Simulation summary

r2SCAN+rVV10 gives orthorhombic Sn₅TeS₄ (Cmc2₁) a free path beyond which half of the heat is carried at 300 K by the Boltzmann equation in r2SCAN of 9.2 nm, a mean lattice thermal conductivity with one isotope of each element at 300 K by the Boltzmann equation in r2SCAN of 1.69 W/(m K), a share of the heat-carrying phonons' scattering that is by four-phonon collisions at 300 K by the Boltzmann equation in r2SCAN of 12.9 % and a lattice thermal conductivity in its best direction at 300 K by the Boltzmann equation in r2SCAN of 2.96 W/(m K).

r2SCAN meta-GGA gives CeIr3B2 (P6/mmm) (remark: metallic, and in good metals electrons carry most of the heat) a bulk over shear modulus of 2.06, a longitudinal sound speed of 5.33 km/s, a transverse sound speed of 2.89 km/s, a mean sound speed of 3.23 km/s, a Debye temperature of 403 K and a minimum lattice thermal conductivity of 1.1 W/(m K).

r2SCAN meta-GGA predicts that orthorhombic Rh₃Ru₂FeTi₂B₂ (Pbam) has a nearest neighbours (Ru–B) of 2.13 Å, a nearest neighbours (Rh–B) of 2.16 Å, a nearest neighbours (Ti–B) of 2.53 Å and a nearest neighbours (Fe–Rh) of 2.54 Å.

DFT (PBEsol) gives tetragonal SnCdK₂S₄ (I-42m) a bulk modulus of 26 GPa.

r2SCAN+rVV10 gives C28H28P6 (P-1) an energy above hull of 142 meV/atom, a cohesive energy of 4.88 eV/atom and a density of 1.40 g/cm³.

r2SCAN+rVV10 predicts that monoclinic Ra₂OAtF (C2/m) has a hole mass (along b) of 2.0 m_e.

HISS predicts that VNi3 (Fmmm) has a volume of 10.6 Å³/atom. Measurements on VNi3 (I4/mmm) find a volume of 11.14 Å³/atom (diffraction).

r2SCAN+U gives rhombohedral VNaK₂F₆ (R-3m) a density of 3.10 g/cm³.